tetragonal Li2SrAs2 [I4/mmm] by PBEsol, harmonic, at constant volume => harmonic heat capacity at 298 K by PBEsol 112.0 J/(mol K)
tetragonal Pd5InP [P4/mmm] by PBEsol, harmonic => ratio of the lowest phonon gap's upper edge to its lower (1 if there is no gap) by PBEsol 1.27, zero-point energy by PBEsol 30.6 meV per atom, vibrational entropy at 298 K by PBEsol 238.0 J/(mol K), harmonic heat capacity at 298 K by PBEsol 164.5 J/(mol K)
SrCaCd4P4 [C2/m] by PET-OMAD-S (machine-learned potential) => mean linear thermal expansion coefficient at 300 K 14.89 10⁻⁶/K, mean Grüneisen parameter at 300 K 1.439, heat capacity at constant pressure at 300 K 239.5 J/(mol K), entropy at 298.15 K 360.3 J/(mol K)
rock-salt LiI by DFT-PBEsol => mean linear thermal expansion coefficient at 300 K 45.83 10⁻⁶/K, mean Grüneisen parameter at 300 K 2.025, heat capacity at constant pressure at 300 K 51.80 J/(mol K), entropy at 298.15 K 82.98 J/(mol K) [measured: linear thermal expansion coefficient 59 10⁻⁶/K, Grüneisen parameter 2.22 (298.15 K, thermodynamic), heat capacity 51.04 J/(mol K) (298 K), standard entropy 85.77 J/(mol K) (298.15 K)]